Computed values

rock-salt SnAs; PBEsol with the coupling to phonons; Sommerfeld coefficient γ: 2.19 mJ/(mol K²) [measured: Sommerfeld coefficient = 2.66 mJ/(mol K²) (from 0.4 to 6 K, by thermal relaxation calorimetry, on a crystal)]
Th$_{3}$Pt$_{3}$Sb$_{4}$ [#220], element: Sb; r2SCAN, harmonic; ratio of the lowest phonon gap's upper edge to its lower (1 if there is no gap) by r2SCAN: 1; zero-point energy by r2SCAN: 20.0 meV per atom; vibrational entropy at 298 K by r2SCAN: 432 J/(mol K); mean frequency of Sb's vibrations by r2SCAN: 130 cm⁻¹; mean force constant of Sb by r2SCAN: 128 N/m; root-mean-square displacement of Sb along one axis at 0 K by r2SCAN: 0.0344 Å
BaCu$_{2}$Te$_{2}$ [#62], temperature: 300; PET-MAD, anharmonic (SCPH), at 300 K, on a structure that the potential relaxed and DFT didn't; volume at 300 K by SCPH in a learned potential: 26.14 Å³ per atom; vibrational entropy at 300 K by SCPH in a learned potential: 227.0 J/(mol K)
rock-salt NaCl [Fm-3m]; GGA-PBEsol; mean linear thermal expansion coefficient at 300 K: 38.17 10⁻⁶/K; mean Grüneisen parameter at 300 K: 1.653; heat capacity at constant pressure at 300 K: 50.54 J/(mol K); entropy at 298.15 K: 71.92 J/(mol K) [measured: linear thermal expansion coefficient = 38.59 10⁻⁶/K (halite, 273 K), Grüneisen parameter = 1.58 (high-temperature limit, thermal expansivity), heat capacity = 50.8 J/(mol K) (293 K), standard entropy = 72.1 J/(mol K) (halite, 298.15 K)]
CdO [#225], at a pressure of 2 GPa; GGA-PBEsol; mean linear thermal expansion coefficient at 300 K: 11.38 10⁻⁶/K; mean Grüneisen parameter at 300 K: 1.857; heat capacity at constant pressure at 300 K: 45.32 J/(mol K); entropy at 298.15 K: 56.18 J/(mol K) [measured: CdO (B1, Fm-3m) at ambient pressure: heat capacity = 43.43 J/(mol K) (298 K); CdO (Fm-3m) at ambient pressure: linear thermal expansion coefficient = 13.2 10⁻⁶/K (293 K); CdO (monteponite, Fm-3m) at ambient pressure: standard entropy = 54.8 J/(mol K) (298.15 K)]
ordered InAs$_{0.75}$Sb$_{0.25}$ [#121]; PET-OMAD-S (machine-learned potential); lowest optical phonon at the zone centre (negative if imaginary): 47.25 cm⁻¹; mean linear thermal expansion coefficient at 300 K: 6.582 10⁻⁶/K; mean Grüneisen parameter at 300 K: 0.749; heat capacity at constant pressure at 300 K: 48.02 J/(mol K); entropy at 298.15 K: 81.24 J/(mol K)
La$_{2}$ZnCoO$_{6}$ [#148]; PBEsol, harmonic; vibrational entropy at 298 K by PBEsol: 229 J/(mol K); lowest phonon among the waves that double the cell (negative if imaginary) by PBEsol: 61 cm⁻¹; highest phonon at Γ without the LO shift by PBEsol: 666 cm⁻¹; mean phonon frequency by PBEsol: 301 cm⁻¹; zero-point energy by PBEsol: 55.9 meV per atom; ratio of the lowest phonon gap's upper edge to its lower (1 if there is no gap) by PBEsol: 1.04
L12 LaSn3 [Pm-3m]; PET-OMAD-S (machine-learned potential); mean linear thermal expansion coefficient at 300 K: 18.35 10⁻⁶/K; mean Grüneisen parameter at 300 K: 2.100; heat capacity at constant pressure at 300 K: 101.68 J/(mol K); entropy at 298.15 K: 197.32 J/(mol K) [measured: linear thermal expansion coefficient = 18.8 10⁻⁶/K (293 K)]
calcite-type CrBO$_{3}$; PET-OMat, quasi-harmonic to first order, at constant pressure (on a structure that the potential relaxed and DFT didn't); heat capacity at constant pressure at 300 K by a learned potential: 78.0 J/(mol K)
ordered Si$_{0.75}$Ge$_{0.25}$O$_{2}$ [#71]; PET-OMAD-S (machine-learned potential); mean linear thermal expansion coefficient at 300 K: 4.717 10⁻⁶/K; mean Grüneisen parameter at 300 K: 1.219; heat capacity at constant pressure at 300 K: 45.39 J/(mol K); entropy at 298.15 K: 29.544 J/(mol K)
Mn$_{5}$O$_{8}$ [#166]; PET-OMat, harmonic, at constant volume, on a structure that the potential relaxed and DFT didn't; harmonic heat capacity at 298 K by a learned potential: 246 J/(mol K)
rock-salt SrTe [#225]; PET-OMAD-S (machine-learned potential); mean linear thermal expansion coefficient at 300 K: 14.23 10⁻⁶/K; mean Grüneisen parameter at 300 K: 1.249; heat capacity at constant pressure at 300 K: 49.72 J/(mol K); entropy at 298.15 K: 92.26 J/(mol K)
KLaO$_{2}$ [#166]; PET-OMAD-S (machine-learned potential); entropy at 298.15 K: 114.96 J/(mol K)
scheelite SrWO$_{4}$ [#88]; GGA-PBEsol; mean linear thermal expansion coefficient at 300 K: 11.74 10⁻⁶/K; mean Grüneisen parameter at 300 K: 1.136; heat capacity at constant pressure at 300 K: 116.58 J/(mol K); entropy at 298.15 K: 141.78 J/(mol K) [measured: linear thermal expansion coefficient = 13.21 10⁻⁶/K (scheelite, along c, 303 K, X-ray powder diffraction), heat capacity = 31.413 cal/(mol K) (298 K), standard entropy = 138.07 J/(mol K) (298 K)]
ordered K$_{0.5}$Na$_{0.5}$N$_{3}$ [#12]; PBEsol, harmonic; ratio of the lowest phonon gap's upper edge to its lower (1 if there is no gap) by PBEsol: 2.52; zero-point energy by PBEsol: 90.4 meV per atom; vibrational entropy at 298 K by PBEsol: 106.8 J/(mol K)
MgAg$_{2}$In [#225]; GGA-PBEsol; lowest optical phonon at the zone centre (negative if imaginary): 86.39 cm⁻¹; mean linear thermal expansion coefficient at 300 K: 22.95 10⁻⁶/K; mean Grüneisen parameter at 300 K: 2.613; heat capacity at constant pressure at 300 K: 102.20 J/(mol K); entropy at 298.15 K: 174.68 J/(mol K)
LiSi$_{4}$C$_{2}$N$_{3}$ [#36]; PBEsol, harmonic, at constant volume; harmonic heat capacity at 298 K by PBEsol: 141 J/(mol K)
CsCl-type CsBr [#221], at a pressure of 4 GPa; PET-OMAD-S (machine-learned potential); mean linear thermal expansion coefficient at 300 K: 22.06 10⁻⁶/K; mean Grüneisen parameter at 300 K: 1.813; heat capacity at constant pressure at 300 K: 50.94 J/(mol K); entropy at 298.15 K: 98.74 J/(mol K) [measured: CsBr (CsCl structure, Pm-3m) at ambient pressure: Grüneisen parameter = 1.956 (300 K); CsBr (Pm-3m) at ambient pressure: linear thermal expansion coefficient = 47.9 10⁻⁶/K (293 to 323 K), heat capacity = 52.9 J/(mol K) (298 K), standard entropy = 113.1 J/(mol K) (298.15 K, evaluated compilation)]
Cs3CuTiS4 [P2/c]; a learned potential, harmonic, at constant volume, on a structure that the potential relaxed and DFT didn't; harmonic heat capacity at 298 K by a learned potential: 208.8 J/(mol K)
K$_{2}$Dy$_{3}$O(BO$_{3}$)$_{3}$ [#8], temperature: 300; PET-OMat, anharmonic (SCPH), at 300 K, on a structure that the potential relaxed and DFT didn't; volume at 300 K by SCPH in a learned potential: 13.80 Å³ per atom; vibrational entropy at 300 K by SCPH in a learned potential: 369 J/(mol K)
HfAuAl [#186]; PBEsol, harmonic; vibrational entropy at 298 K by PBEsol: 106.2 J/(mol K); lowest phonon among the waves that double the cell (negative if imaginary) by PBEsol: 60 cm⁻¹; highest phonon at Γ without the LO shift by PBEsol: 317 cm⁻¹; mean phonon frequency by PBEsol: 167 cm⁻¹; zero-point energy by PBEsol: 31.1 meV per atom; ratio of the lowest phonon gap's upper edge to its lower (1 if there is no gap) by PBEsol: 1.64
4H-Au; GGA-PBEsol; lowest optical phonon at the zone centre (negative if imaginary): 29.33 cm⁻¹; mean linear thermal expansion coefficient at 300 K: 14.43 10⁻⁶/K; mean Grüneisen parameter at 300 K: 3.159; heat capacity at constant pressure at 300 K: 25.74 J/(mol K); entropy at 298.15 K: 47.88 J/(mol K) [measured: Au (Fm-3m): linear thermal expansion coefficient = 14 10⁻⁶/K (bonding wire), standard entropy = 47.4 J/(mol K) (298.15 K, evaluated compilation); Au (fcc, Fm-3m): Grüneisen parameter = 2.9 (from thermal expansion, bulk modulus and heat capacity), heat capacity = 25.4 J/(mol K)]
B2 NiAl [Pm-3m]; PET-OMAD-S (machine-learned potential); mean linear thermal expansion coefficient at 300 K: 14.04 10⁻⁶/K; mean Grüneisen parameter at 300 K: 2.071; heat capacity at constant pressure at 300 K: 45.90 J/(mol K); entropy at 298.15 K: 52.92 J/(mol K) [measured: linear thermal expansion coefficient = 15.1 10⁻⁶/K (B2 (CsCl type)), heat capacity = 45.9 J/(mol K) (300 K), standard entropy = 12.93 cal/(mol K) (CsCl type, 298 K)]
SrMgBiH [R-3m], element: Sr; PBEsol, harmonic; ratio of the lowest phonon gap's upper edge to its lower (1 if there is no gap) by PBEsol: 1.09; zero-point energy by PBEsol: 50.7 meV per atom; vibrational entropy at 298 K by PBEsol: 134.8 J/(mol K); mean frequency of Sr's vibrations by PBEsol: 90 cm⁻¹; mean force constant of Sr by PBEsol: 49 N/m; root-mean-square displacement of Sr along one axis at 0 K by PBEsol: 0.0506 Å